Compound, Symmetry, System, measured, Method, Remark, Result
K₂ZrBr₄Cl₂, C2/m, -, -, r2SCAN+rVV10, -, electron effective mass along [010] 1.1 m0; effective electron mass in the c direction 1.7 m0
TlNiF₃, Pm-3m, using the TlPdF₃ cell parameters, -, r2SCAN+rVV10, -, maximum atom-resolved spin moment 1.808 Bohr magnetons
LaCo₆Si₄(10-10) surface, P-6m2, terminated by a half layer of La over Co, -, DFT (r2SCAN), -, workfunction 2.85 eV
MoRh2, Cmcm, -, -, SCAN, doubtful: it includes the strain energy of another functional's geometry, E_f -0.24 eV/atom
ordered Sn₀.₂₅Ge₀.₇₅Te(1 0 0) surface, Pmn2₁, "terminated by Ge₂Te₂ over SnGeTe₂, from the bulk band edges", -, r2SCAN+rVV10, -, surface IP 4.49 eV
largely disordered HfNi on amorphous HfO2 with 4.5 O/nm² between them, -, -, -, r2SCAN with HSE06 band edges, a learned potential made the glass; doubtful, Schottky barrier Φ_p 4.334 eV
Gd4Si3S12, R3c, -, -, hybrid DFT (HSE06), -, calculated band gap 3.08 eV
Ga(NH3)F3, Aem2, electrons, -, HSE06+SOC, -, thermoelectric power at 900 K and a carrier density of 1e+18 cm⁻³ -555 μV K⁻¹; thermoelectric power at 900 K and a carrier density of 1e+19 cm⁻³ -358 μV K⁻¹; thermoelectric power at 900 K and a carrier density of 1e+20 cm⁻³ -172 μV K⁻¹
ErCoGa, Pnma, -, -, DFT (r2SCAN), -, "plasma frequency ω_p 2.43 eV; v_F,rms 2.56 ×10⁵ m/s; figure of merit ρ_0λ 23.1 ×10⁻¹⁶ Ω m²; minimum plasma frequency 1.84 eV; highest plasma frequency ω_p in any direction 2.94 eV; ρλ along the most favorable axis 16.6 ×10⁻¹⁶ Ω m²"
interface between CoAl(110) and BaF₂(110), -, -, -, r2SCAN+rVV10, -, interfacial separation 2.20 Å
Rb₃Na₄Au₄, Immm, -, -, DFT (r2SCAN), -, unscreened Drude plasma frequency ħω_p 2.38 eV; minimum unscreened plasma energy over polarizations 1.82 eV; lowest plasmon frequency 2.49 eV; optical transparency window width ΔE above the plasmon 0.00 eV; −Re(ε)/Im(ε) at a wavelength of 633 nm 0.13; total solar absorptance of an opaque surface 55 %
Cs₃LiTi₇O₁₆, P1, "lithium vacancy, growth conditions giving the lowest defect formation energy", -, r2SCAN with HSE06 band edges, further charges may be stable, ΔH_f (E_F = E_VBM + E_g/2) 0.78 eV
Nb₂V₃Mn, P6₃/mmc, -, -, DFT (r2SCAN), -, resistivity–mean free path product along the worst axis 21.5 ×10⁻¹⁶ Ω m²
cerium tritelluride (CeTe₃), Cmcm, -, CeTe3 (Ama2): volume = 31.13 Å³/atom (diffraction), DFT (PBE), -, V/N 33.2 Å³ per atom
BiCr₂TiO₈, Cmmm, -, -, r2SCAN+U, -, local magnetic moment on Cr 2.16 Bohr magnetons; local magnetic moment on Ti 0.08 Bohr magnetons
TbMgNi, Cmcm, "neutral terbium vacancy, Tb-rich growth conditions", -, DFT (r2SCAN), ends as Ni on Tb's site beside a vacancy of Ni, formation energy E_f 3.19 eV